In2Al3As4Sb (Imm2) / r2SCAN meta-GGA / S-wave velocity of the polycrystalline material 2.748 km s⁻¹ / Θ_D (elastic) 306.5 K
Sr4AuGa3 (Pmm2) / r2SCAN meta-GGA / energy width ΔE of the hyperbolic window 0.00 eV / average imaginary part of the interband relative permittivity (800–2500 nm) 25
Cd3NiCr8S16(11-2) surface (Cc) / r2SCAN meta-GGA (remark: may be polar) / surface formation energy 0.92 J/m²
6H-BaRuO3 (P63/mmc) / r2SCAN meta-GGA / net magnetization 0.40 μB per atom; vs lab value: BaRuO3 (3C cubic perovskite, Pm-3m): saturation moment per atom = 0.16 μB
ScPt2Cu (I4/mmm) / r2SCAN meta-GGA / mean Sc Bader volume 9.3 Å^3 / mean Pt Bader volume 19.9 Å^3 / mean Cu Bader volume 12.0 Å^3
Ca2P6O17 (P21) / r2SCAN meta-GGA / per-atom electron population of the occupied P(3p) states 1.2 / band center ε_3p − E_VBM of occupied P states -5.80 eV / per-atom electron population of the occupied O(2p) states 5.0 / band center ε_2p − E_VBM of occupied O states -2.84 eV
Sc2TiCo2 (C2/c) / r2SCAN meta-GGA / ρλ product along the least favorable axis 23.5 ×10⁻¹⁶ Ω m²
film of bct In(101) on orthorhombic ScAlO3(110) / r2SCAN+rVV10 (remark: this method failed a lab check: work of separation) / W_sep 0.706 J/m²
Ca3Pd4Ga4 (I-43m) / r2SCAN meta-GGA / plasma frequency ω_p 3.14 eV / root mean square (RMS) electron velocity on the Fermi surface 5.80 ×10⁵ m/s / λ × ρ_0 30.3 ×10⁻¹⁶ Ω m²
1T-SnSe2 (P-3m1), +0.75% uniaxial strain along [1-100] / rVV10 / total energy per atom referenced to zero strain 0.355 meV atom⁻¹ / σ (uniaxial, tension positive) 0.561 GPa
Mg2Al2Te5 (P-3m1) / r2SCAN+rVV10 / exfoliation energy 14.2 meV/Å^2 / E_exf 24 meV atom⁻¹ / monolayer ionization energy 4.66 eV
K2SrOsO5 (Immm) / HSE06 hybrid DFT / theoretical band gap 1.23 eV